[r²SCAN+U] CeAgP₄O₁₂ (space group P2₁/c, no. 14): magnetization = 0.048 T
[DFT-r2SCAN] Na3Cd2HfO6 (space group C2/m): magnetization = 0.077 T, Fermi-level spin polarization = -100 %
[r²SCAN+U] CeTaV₂O₆ (space group R3, no. 146): magnetization = 0.094 T
[DFT-r2SCAN] Ti₂CrNi (space group P4/mmm, no. 123): magnetization = 0.13 T, Fermi-level spin polarization = -52 %
[DFT-r2SCAN] Fe₃Sn₂ (space group Pnma, no. 62): magnetization = 1.08 T, Fermi-level spin polarization = -42 %; vs expt.: Fe3Sn2 (R-3m): net moment = 1.18 μB/atom (roughly, at 5 K)
[DFT-r2SCAN] V₇Co (space group I4/mmm, no. 139): magnetization = 0.013 T, Fermi-level spin polarization = 2 %
[r²SCAN+U] Cu3MgV4O14 (space group P1): magnetization = 0.040 T
[r²SCAN+U] BaSr₂CrF₈ (space group P-1, no. 2): magnetization = 0.24 T